Computed values

G0W0 and the Bethe-Salpeter equation, for the lowest exciton, which may be dark or indirect predicts that β-SrCN2 (using the r²SCAN-relaxed structure) (remark: estimated for the indirect exciton, with the direct one at 5.12 eV) has a calculated Eg^opt of 4.15 eV.
G0W0 and the Wannier-Mott model, for the lowest exciton, which may be dark or indirect gives orthorhombic Ba5In4Te4S7 in Imm2 (geometry: r2SCAN-rVV10) (remark: with the binding by the Wannier–Mott model) a calculated Eg^opt of 2.50 eV. Experiment gives it a band gap of 2.13 eV (optical absorption edge).